Task: estimate the DFT-PBEsol result for the Y-Pd compound YPd (Cmcm, No. 63).
Answer: lowest optical phonon at the zone centre (negative if imaginary) 93.61 cm⁻¹

Q: What does DFT-r2SCAN give for the Sc-Zr-Ir compound Sc2ZrIr3 (Cmmm, No. 65)?
A: The electrons per atom (filled shells, Sc 3d) is 1.8, the band centre from the Fermi level (filled shells, Sc 3d) is -3.17 eV, the electrons per atom (filled shells, Zr 4d) is 3.0, the band centre from the Fermi level (filled shells, Zr 4d) is -3.69 eV, the electrons per atom (filled shells, Ir 5d) is 8.0 and the band centre from the Fermi level (filled shells, Ir 5d) is -3.37 eV.

Task: estimate the rev-vdW-DF2 result for a (11-20)-oriented surface of ordered YP0.8Sb0.2 (R-3m, No. 166) (4.0 Å thin film).
Answer: surface ionization energy 4.42 eV

Task: estimate the DFT-r2SCAN result for CaZr4O9 (C2/m).
Answer: mean Bader basin volume (Ca) 12.8 Å³, mean Bader basin volume (Zr) 10.2 Å³ and mean Bader basin volume (O) 13.4 Å³

Q: What does HSE06+SOC give for hole transport in zirconium tin telluride (ZrSnTe) (P4/nmm, No. 129)?
A: The Seebeck coefficient at 600 K (doping 1e+18 per cm³) is 16 μV/K, the Seebeck coefficient at 600 K (doping 1e+19 per cm³) is 18 μV/K, the Seebeck coefficient at 600 K (doping 1e+20 per cm³) is 29 μV/K and the Seebeck coefficient at 600 K (doping 1e+21 per cm³) is 52 μV/K.

Q: What does DFT-r2SCAN give for the Ir-Be-Ga compound Ir5BeGa4 (P4/mmm, No. 123)?
A: The states at the Fermi level per eV per atom of its element (Ir 5d) is 0.19, the states at the Fermi level per eV per atom of its element (Ga 4s) is 0.029 and the states at the Fermi level per eV per atom of its element (Ga 4p) is 0.050.

Task: estimate the r2SCAN+rVV10 with HSE06 band edges result for a Cu_i center in strontium copper antimonide (SrCuSb) (P63/mmc, No. 194) (growth conditions most conducive to defect formation).
Answer: formation energy with Fermi level at valence band top (charge +1) 1.96 eV, formation energy with Fermi level at valence band top (charge 0) 2.15 eV and formation energy with Fermi level at valence band top (charge -1) 2.65 eV

Task: estimate the r2SCAN+U result for Co2FeV3P6O24 (P1, No. 1).
Answer: mean Bader charge (Co) 1.52 e, mean Bader charge (Fe) 2.07 e, mean Bader charge (V) 2.24 e, mean Bader charge (P) 3.90 e and mean Bader charge (O) -1.47 e

Task: estimate the r2SCAN+U result for UCs2I5Br (Cm, No. 8).
Answer: sizes of spin moments (with spin-orbit coupling, U) 1.89 μB

Task: estimate the r2SCAN+rVV10 result for Sr2GeAsP (P21/m, No. 11).
Answer: volume 27.0 Å³ per atom

Task: estimate the DFT-r2SCAN result for scandium aluminum silicide (Sc3AlSi2) (Immm, No. 71).
Answer: field gradient Vzz (Al) -2.53 ×10²¹ V/m², field gradient's asymmetry (Al) 0.54, quadrupole coupling size (Al) 8.98 MHz, highest NQR line (Al) 2.56 MHz, field gradient Vzz (Si) 2.03 ×10²¹ V/m² and field gradient's asymmetry (Si) 0.87

Q: What does DFT-HSE06 give for a neutral V_La center in lanthanum rhodium germanide (LaRh4Ge2) (P42/mnm, No. 136) (calculated in a cell of 28 atoms)?
A: The density of states within about 0.4 eV of the Fermi level is 0.415 states/eV per atom.

Task: estimate the DFT-PBEsol result for Cd3BeS2Se2 (R3m, No. 160).
Answer: formation energy -0.44 eV per atom

Task: estimate the r2SCAN-L result for MgCoSb (F-43m).
Answer: density of states within about 0.4 eV of the Fermi level 0.924 states/eV per atom

Q: What does DFT-r2SCAN give for wurtzite MgSe?
A: The lattice thermal conductivity in its best direction at 300 K by the Boltzmann equation in r2SCAN is 27.61 W/(m K).

Q: What does DFT-r2SCAN give for CaRu2Si2 (I4/mmm)?
A: The mean Bader charge (Ca) is 1.43 e, the mean Bader charge (Ru) is -1.06 e and the mean Bader charge (Si) is 0.34 e.

Task: estimate the r2SCAN+rVV10 result for Ba3YScS6 (R-3c).
Answer: mean Bader charge (Ba) 1.49 e, mean Bader charge (Y) 1.99 e, mean Bader charge (Sc) 1.85 e and mean Bader charge (S) -1.39 e

Q: What does r2SCANh give for Li4CaSn2Ge2Te7 (C2/m)?
A: The calculated band gap is 1.43 eV.

Q: What does PBEsol ΔSCF, scaled to measurement give for AlGaMg2BaN4 (I-4, No. 82)?
A: The estimated energy of Ce³⁺'s lowest 4f-5d absorption is 2.42 eV.

Q: What does r2SCAN+rVV10 give for cyclotriborazane (B3N3H12)?
A: The formation energy is -0.42 eV per atom.

Task: estimate the MACE-MPA-0+D3(BJ) (machine-learned potential) result for lithium bismuth oxide (LiBiO2) (P21/m, No. 11).
Answer: bulk modulus 43 GPa

Task: estimate the r2SCAN+U result for strontium iron oxide (Sr4Fe6O13) (Iba2, No. 45).
Answer: electrons per atom (filled shells, Fe 3d) 5.7, band centre from the valence band top (filled shells, Fe 3d) -6.16 eV, electrons per atom (filled shells, O 2p) 5.2 and band centre from the valence band top (filled shells, O 2p) -3.20 eV

Q: What does r2SCAN with HSE06 band edges give for a Ca_La center in TaMgLaSrO6 (Pc, No. 7) (growth conditions most conducive to defect formation)?
A: The formation energy with Fermi level at valence band top (charge -1) is 2.55 eV.

Q: What does DFT-r2SCAN give for yttrium silver mercury fluoride (YAgHg2F8) (I422, No. 97)?
A: The electron mass (in the ab plane) is 0.52 m_e and the electron mass (along c) is 0.53 m_e.

Task: estimate the HSE06+SOC result for hole transport in yttrium tungsten oxide (Y6WO12) (R-3, No. 148).
Answer: Seebeck coefficient at 900 K (doping 1e+18 per cm³) 849 μV/K, Seebeck coefficient at 900 K (doping 1e+19 per cm³) 651 μV/K, Seebeck coefficient at 900 K (doping 1e+20 per cm³) 452 μV/K and Seebeck coefficient at 900 K (doping 1e+21 per cm³) 252 μV/K

Q: What does a learned potential give for amorphous La2O3-SiO2-Al2O3 (molar ratio 29.4:52.9:17.6)?
A: The density is 4.264 g/cm³, the number density is 69.489 atoms/nm³ and the mean coordination of the cations is 5.337.

Task: estimate the DFT-r2SCAN result for lithium cadmium indium telluride (LiCd2InTe4) (I-42m, No. 121).
Answer: bulk modulus 33 GPa

Q: What does r2SCAN with HSE06 band edges give for Pm on Mg's site in MgHf2O5 (Cmcm) (in the growth that favours it most)?
A: The formation energy with Fermi level at valence band top (charge +1) is -3.65 eV, the formation energy with Fermi level at valence band top (charge -1) is 7.49 eV, the formation energy with Fermi level at valence band top (charge -2) is 13.31 eV and the formation energy with Fermi level at valence band top (charge -3) is 19.53 eV.

Q: What does r2SCAN+rVV10 give for C18H32O22Y2 (P-1, No. 2)?
A: The elastic constant (C11) is 38.5 GPa, the elastic constant (C12) is 23.1 GPa, the elastic constant (C13) is 17.5 GPa, the elastic constant (C22) is 46.3 GPa, the elastic constant (C23) is 24.1 GPa and the elastic constant (C33) is 49.6 GPa.

Task: estimate the r2SCAN+rVV10 result for SrCaIrGa (R3m).
Answer: wavelength (dip in reflectance) 620 nm and reflectance (dip in reflectance) 39 %

Task: estimate the DFT-r2SCAN result for Sc2ZnGeO6 (R3, No. 146) (for T = 600 K).
Answer: lattice thermal conductivity (a) 2.9 W/(m K), lattice thermal conductivity (b) 2.9 W/(m K) and lattice thermal conductivity (c) 3.0 W/(m K)

Q: What does r2SCAN+rVV10 give for MoWSeS3 (P-6m2, No. 187)?
A: The elastic constant (C11) is 232 GPa, the elastic constant (C12) is 55.8 GPa, the elastic constant (C13) is 10.5 GPa, the elastic constant (C33) is 48.9 GPa and the elastic constant (C44) is 15.6 GPa.